Calculated properties

Task: estimate the SevenNet-0 (machine-learned potential) result for NbScSi (I4/mmm).
Answer: bulk modulus 125 GPa

Task: estimate the PET-OMat-S (machine-learned potential) result for Na2PdS2 (Cmc21).
Answer: bulk modulus 39 GPa

Task: estimate the r2SCAN result for Mn6MoO12 (R-3).
Answer: bulk modulus 174 GPa

Task: estimate the PBEsol result for LiHg2TlS4 (I-42m).
Answer: bulk modulus 45 GPa

Task: estimate the PBEsol result for FeGaHf4 (P4/mcc).
Answer: bulk modulus 114 GPa

Q: What does r2SCAN give for S12Tl5Y3 (C2)?
A: The bulk modulus is 36 GPa.

Task: estimate the r²SCAN+rVV10 result for InRbTe2 (R-3m).
Answer: bulk modulus 32 GPa

Task: estimate the HSE06 result for AlLiNiSc (F-43m).
Answer: bulk modulus 93 GPa

Q: What does r2SCAN give for chalcopyrite ZnSiAs2 (I-42d)?
A: The bulk modulus is 77 GPa.

Task: estimate the PET-MAD-S 1.6 (machine-learned potential) result for ClHN2Sr4 (R-3m).
Answer: bulk modulus 46 GPa

Q: What does r2SCAN give for InLaRh (P-62m)?
A: The bulk modulus is 91 GPa.

Q: What does r2SCAN give for BeO4SiZn (R3)?
A: The bulk modulus is 165 GPa.

Q: What does r²SCAN+D4 give for FeOCl-type BrNTi?
A: The bulk modulus is 45 GPa.

Task: estimate the r2SCAN result for MoNiP3W (C2/m).
Answer: bulk modulus 208 GPa

Q: What does r2SCAN give for CdCs3F9Hg2 (P-3m1)?
A: The bulk modulus is 62 GPa.

Q: What does r2SCAN give for Eu2O3 (C2/m)?
A: The bulk modulus is 122 GPa.
Measurements on Eu2O3 (C2/m) find a bulk modulus of 140 GPa (powder, pressure-volume equation of state).

Q: What does PBEsol give for ZrWTi2Si4 (Pm)?
A: The bulk modulus is 174 GPa.

Q: What does SevenNet-l3i5+D3(BJ) (machine-learned potential) give for FNSr2 (Fd-3m)?
A: The bulk modulus is 57 GPa.

Q: What does r2SCAN give for Li6Ni7 (R-3m)?
A: The bulk modulus is 76 GPa.

Task: estimate the PET-MAD-S 1.6 (machine-learned potential) result for C2GePb2Si (P3m1).
Answer: bulk modulus 55 GPa

Q: What does r2SCAN give for LaPt2Sr3 (C2/m)?
A: The bulk modulus is 28 GPa.

Task: estimate the r²SCAN+U+rVV10 result for Na3Mn2Cl8 (P-1).
Answer: bulk modulus 25 GPa

Task: estimate the r2SCAN result for AuRhTiZn (P4mm).
Answer: bulk modulus 160 GPa

Q: What does PET-OMat-S (machine-learned potential) give for InNi3Sn2 (P6/mmm)?
A: The bulk modulus is 113 GPa.